DFT (PBEsol) predicts that InAl3P3As (space group Amm2) (at 0.5 GPa) has a min. optical phonon freq. at Γ (imag. as negative) of 52.21 cm^-1, a κ_l,avg (300 K) of 24.19 W/(m·K) and a lattice thermal conductivity (κ_xx + κ_yy + κ_zz)/3 at 300 K with one isotope per element of 24.22 W/(m·K).

r²SCAN+rVV10 gives the barium strontium telluride Ba3SrTe4 (space group Cmmm) (at 600 K) an a-axis κ_ph within one 100 nm crystallite of 2.2 W/(m·K), a κ_L along b in a single 100 nm grain of 2.0 W/(m·K) and a c-axis lattice thermal conductivity of a single 100 nm grain of 2.3 W/(m·K).

DFT (PBEsol) gives Ba3Ca5Cd2 (space group P1) a longitudinal wave speed c_L in a polycrystal of 2.884 km/s, a polycrystalline transverse sound velocity of 1.652 km/s and a Debye temperature from elastic constants of 159.9 K.

SevenNet-l3i5 (machine-learned potential) gives CaPdSe2O6 (space group C2/c) a modulus of rigidity (Hill average) of 19.56 GPa, an E_Hill of 51.27 GPa, a ν_VRH of 0.311, a longitudinal wave speed c_L in a polycrystal of 4.018 km/s, a polycrystalline transverse sound velocity of 2.105 km/s and a Debye temperature from elastic constants of 283.8 K.

DFT (r2SCAN) predicts that the sodium platinum hydride Na2PtH4 (space group I4/mmm) has a distance to the convex hull of 0.0 meV atom⁻¹, a cohesion energy of 2.90 eV/atom, a density of 4.53 g/cm³ and an E_form (SOC) of -0.441 eV/atom.

r²SCAN+U predicts that the cesium copper mercury fluoride Cs2CuHgF6 (space group I4/mmm) has a net magnetic moment μ of 0.1 μB per atom.

hybrid DFT (HSE06) predicts that NiTeF2 (space group R-3m) has a largest unsigned sphere-projected magnetic moment among nickel sites of 1.76 μ_B.

r²SCAN+rVV10 predicts that Ag2HgSnTe2Se2 (space group C2) has a net magnetic moment μ of 0.0 μB per atom.

r²SCAN+rVV10 gives the yttrium tin antimonide Y6SnSb2 (space group P-62m) a formation enthalpy of -0.9 eV/atom.

DFT (r2SCAN) predicts that NaLi3MnN3 (space group R-3) has a theoretical band gap in the semiconducting spin channel of 2.35 eV.

DFT (r2SCAN) gives Sr3CdTa2O9 (space group C2) a zz component of the Cd electric-field-gradient tensor in its principal axis system of -5.45 ×10²¹ V/m², an asymmetry parameter η of the Cd EFG tensor of 0.34, a zz component of the Ta electric-field-gradient tensor in its principal axis system of 5.79 ×10²¹ V/m², an asymmetry parameter η of the Ta EFG tensor of 0.11, an absolute value of the nuclear quadrupole coupling constant of tantalum of 444 MHz and a maximum tantalum nuclear quadrupole resonance (NQR) frequency of 94.9 MHz.

hybrid DFT (HSE06) predicts that the calcium bismuth oxide CaBi2O6 (space group P-31m) (-0.5% biaxial strain in the (10-10) plane) has a cell length c of 5.021 Å, a density of 6.970 g/cm³, a mean nearest-neighbor separation of 2.129 Å, a minimum first-shell distance around Bi of 2.092 Å, a distance from bismuth to the furthest atom in its first coordination sphere of 2.099 Å and an out-of-plane strain normal to (10-10) of 0.386 %.

r²SCAN+SOC predicts that LaAg3Se3 (space group R-3) has an intrinsic electrical conductivity in the a direction divided by the relaxation time at 900 K of 0.0015 ×10¹⁸ per Ω m s and an undoped electrical conductivity over relaxation time along the c axis at 900 K of 0.0018 ×10¹⁸ per Ω m s.

DFT (r2SCAN) predicts that the Mg-Pt-Ga compound Mg4PtGa3 (space group Pmm2) has a modulus of elasticity in shear of 29.8 GPa, a Young modulus of 76.9 GPa, a lateral contraction ratio ν of 0.29, a density of 5.66 g/cm³, a bulk modulus under hydrostatic loading of 54.3 GPa and a universal anisotropy of 2.0.

rVV10 gives CaZnOS (space group P63mc) a unit cell dimension a of 3.775 Å and a cell length c of 11.477 Å. Measurements on it find a = 3.757, c = 11.404 Å.

DFT (r2SCAN) gives the Zr-Ta-Ga compound ZrTa2Ga (space group Cmcm) a product of resistivity and electron mean free path along the least favourable axis of 27.1 ×10⁻¹⁶ Ω m².